First-principles data

[r2SCAN] Cd2 K2 O3 in No. 14: E_f = -1.29 eV atom⁻¹
[r2SCAN] La1 Rh4 Sn2 Y1 in No. 187: small-sphere absorption in water over the 400–700 nm range = 19 μm²/μm³, small-sphere absorption in water over the 700–1350 nm range = 5.6 μm²/μm³
[vdW-DF3-opt2] wittichenite BiCu₃S₃: calculated minimum direct band gap = 0.86 eV; vs expt.: BiCu3S3 (P212121): smallest direct gap = 1.18 eV (film, 80 K, optical absorption onset)
[r2SCAN] Br3 C1 Li1 N2 Sr2 in No. 227 (remark: without LO-TO splitting): highest phonon wavenumber at q = 0 (without LO–TO splitting) = 2144 1/cm
[r2SCAN] C1 S2 Y3 in No. 71: elastic constant C11 = 208 GPa, elastic constant C12 = 35.3 GPa, elastic constant C13 = 75.1 GPa, elastic constant C22 = 246 GPa, elastic constant C23 = 39.0 GPa, elastic constant C33 = 183 GPa
[r2SCAN+U] Am2 O4 Ti1 in No. 139: R at λ = 450 nm = 17 %, R at λ = 550 nm = 11 %, R at λ = 633 nm = 20 %, R at λ = 650 nm = 25 %
[r2SCAN+rVV10] C₁₂H₂₄MnN₁₀O₁₀ in No. 2: hole effective mass at 8° from [11̄0] = 29 m0
[r2SCAN] Cr1 In1 S2 in No. 8: hole effective mass at 25° from [101̄] = 1.7 m0, hole effective mass along b = 2.2 m0, hole effective mass at 26° from [101] = 4.1 m0
[r2SCAN] Ni1 S4 Ta1 V1 in No. 74: average Bader charge of Ni = 0.58 e, average Bader charge of Ta = 2.04 e, average Bader charge of V = 1.44 e, average Bader charge of S = -1.01 e
[r2SCAN shifted to the HSE06 gap] Sr2YAsO6 in Fm-3m: zero-frequency electronic refractive index = 1.89, electronic part of the relative permittivity (εel) = 3.57, optical constant n at 589 nm = 1.91, Abbe's number = 51, optical absorption edge at 1 μm⁻¹ (direct transitions only) = 6.74 eV, calculated blueshift of the absorption onset from the bandgap = 0.91 eV
[r2SCAN] As2 La1 Pt2 Sr1 in No. 164: Tc (μ* = 0.10) = 0.00 K, Tc (μ* = 0.16) = 0.00 K
[r2SCAN] Ba2 Pd1 Pt4 Sn3 in No. 115: Sn 5s electron count per atom (filled states) = 1.6, tin 5s band centre (filled states only, Fermi level at zero) = -7.63 eV, Sn 5p electron count per atom (filled states) = 2.9, tin 5p band centre (filled states only, Fermi level at zero) = -3.26 eV
[r2SCAN+rVV10] amorphous Al₀.₄₄Ta₀.₃₉Hf₀.₁₇O₁.₉₇ (remark: a learned potential made the glass; this method failed its lab check; its conductivities tend to be low): thermal conductivity at 300 K from Allen-Feldman theory = 0.779 W/(m K), α(300 K) = 0.327 mm²/s
[r2SCAN] Ba3Zn9Ga2 in Immm: interband part of Im ε(ω) at a photon energy of 0.5 eV = 93, interband part of Im ε(ω) at a photon energy of 0.75 eV = 55, interband part of Im ε(ω) at a photon energy of 1 eV = 38, interband part of Im ε(ω) at a photon energy of 1.25 eV = 26, interband part of Im ε(ω) at a photon energy of 1.5 eV = 24, interband part of Im ε(ω) at a photon energy of 2 eV = 17
[r2SCAN+U] Li1 Mn1 O4 V1 in No. 63: 1D u_rms(Li) at 298 K = 0.128 Å, 1D u_rms(Mn) at 298 K = 0.082 Å, 1D u_rms(V) at 298 K = 0.070 Å, 1D u_rms(O) at 298 K = 0.091 Å
[HSE06] LaY3N4 in P2/c: calculated minimum direct band gap = 1.09 eV, bandgap calculated with spin–orbit coupling (SOC) = 1.06 eV
[r2SCAN+D3] B6 Ca1 in No. 221: second-order elastic constant C33 = 463 GPa, second-order elastic constant C44 = 46.5 GPa, second-order elastic constant C66 = 46.5 GPa
[r2SCAN] D019 Mn₃Ga, absolute temperature 300 K: frequency ω at which the normalized cumulative κL reaches 50% = 132 1/cm, frequency ω at which the normalized cumulative κL reaches 90% = 190 1/cm
[HSE06+SOC] Au2B2SeS3 in C2, holes: Seebeck coefficient α for a doping density of 1e+18/cm³ at 600 K = 559 μV K⁻¹, Seebeck coefficient α for a doping density of 1e+19/cm³ at 600 K = 364 μV K⁻¹, Seebeck coefficient α for a doping density of 1e+20/cm³ at 600 K = 197 μV K⁻¹, Seebeck coefficient α for a doping density of 1e+21/cm³ at 600 K = 108 μV K⁻¹
[rSCAN] Hf2TiRu in P4/mmm: electronic density of states near the Fermi level (within about 0.2 eV) = 1.185 states/eV per atom, average Fermi velocity = 3.035 10⁵ m/s
[r2SCAN] As1 Ge1 La2 Pt2 in No. 187: R at λ = 450 nm = 36 %, R at λ = 550 nm = 31 %, R at λ = 633 nm = 49 %, R at λ = 650 nm = 48 %
[r2SCAN] Ni4 Sb12 Sn1 in No. 204: density = 7.61 g/cm³, decomposition energy (negative if stable) = 74 meV/atom, cohesive energy (E_coh) = 3.13 eV atom⁻¹, density of states at the Fermi level = 0.55 per eV per atom
[r2SCAN] CuNbTe2 in P21/m: mean screening shift of the Te 3d5/2 core level = 0.54 eV
[r2SCAN] KLiBeF4 in P63 (remark: signs depend on the cell's orientation): piezoelectric constant d14 = 1.5 pC/N, piezoelectric constant d15 = 3.1 pC/N, piezoelectric constant d31 = 1.7 pC/N, piezoelectric constant d33 = -3.5 pC/N